Computed values

| formula | symmetry | system | method | remark | result | expt. |
|---|---|---|---|---|---|---|
| glassy SnInGaZnOx (Sn:In:Ga:Zn = 39:24:21:16) | - | - | r2SCAN+rVV10 | a learned potential made the glass; this method failed its lab check; its conductivities tend to be low | 100 K thermal conductivity by the Allen-Feldman (AF) method 0.440 W/m·K; 150 K thermal conductivity by the Allen-Feldman (AF) method 0.583 W/m·K; 200 K thermal conductivity by the Allen-Feldman (AF) method 0.682 W/m·K; 250 K thermal conductivity by the Allen-Feldman (AF) method 0.750 W/m·K; 400 K thermal conductivity by the Allen-Feldman (AF) method 0.858 W/m·K; 500 K thermal conductivity by the Allen-Feldman (AF) method 0.890 W/m·K | - |
| Cd2Na4O10Si3 | C2/c | absolute temperature 600 K | r2SCAN | - | median free path ℓ of the phonons that carry heat 9.0 nm; v_median of heat-carrying phonons 2.5 km/s; median relaxation time τ of the heat carriers 3.7 ps | - |
| calcium tantalum oxynitride (CaTaO2N) | Pmc2_1 | - | revTPSS | - | calculated bandgap 1.67 eV | CaTaO2N (orthorhombic perovskite, Pnma): band gap = 2.4 eV (powder, diffuse reflectance) |
| Al2Fe3Si3 | P-1 | P incorporated on the Si sublattice, 2i site, fractional coordinates 0.18, 0.98, 0.89, growth regime where this defect forms most readily | r2SCAN with HSE06 band edges | - | ΔEf(q = +1) with the Fermi energy at the VBM 0.68 eV; ΔEf(q = 0) with the Fermi energy at the VBM 1.16 eV | - |
| InO6SbZn2 | R3 | electrons in the conduction band | HSE06 + spin-orbit coupling | - | Seebeck coefficient α for a doping density of 1e+18/cm³ at 900 K -456 μV/K; Seebeck coefficient α for a doping density of 1e+19/cm³ at 900 K -262 μV/K; Seebeck coefficient α for a doping density of 1e+20/cm³ at 900 K -100 μV/K | - |
| Cu2RbSe4Ta | Ama2 | - | r2SCAN+rVV10 | - | bulk elastic modulus 26 GPa | - |
| AsClFeO2 | P2_1/m | - | r2SCAN+U | - | DOS effective mass md* of the conduction band 13 m₀; electron effective density of states (Nc) at 300 K 1.2e+21 cm^-3; CB1–CB2 separation within the CBM spin channel 0.00 eV; hole eff. mass 2.2 m₀; density-of-states mass md* for holes 2.6 m₀; effective DOS Nv (T = 300 K) 1.1e+20 cm^-3 | - |
| As2PdZr | - | (100) slab, approximately 8 Å thick, indexed in the unit cell of the ordered structure | MGGAC | - | work function Φ 4.72 eV | - |
| La4Mn3O12Ti | P-1 | - | r2SCAN+U | - | DOS effective mass md* of the conduction band 0.96 m₀; electron effective density of states (Nc) at 300 K 2.4e+19 cm^-3; CB1–CB2 separation within the CBM spin channel 0.99 eV; energy offset to the CBM of the other spin channel 1.34 eV; hole eff. mass 1.3 m₀; density-of-states mass md* for holes 1.6 m₀ | - |
| Fe3Ge2 | P-6m2 | - | r2SCAN | - | ΔEf 0.03 eV per atom | - |
| Ge4HfTi | Amm2 | - | r2SCAN | - | shear modulus μ 77.0 GPa; Young's modulus E 190 GPa; Poisson ratio 0.23; ρ 8.44 g/cc; bulk modulus 116 GPa; A^U 0.18 | - |
| PdPt4S8 | R-3m | at 300 K | r2SCAN | - | cutoff frequency for 50% of the phonon heat transport in 100 nm grains 56 cm⁻¹; cutoff frequency for 90% of the phonon heat transport in 100 nm grains 206 cm⁻¹ | - |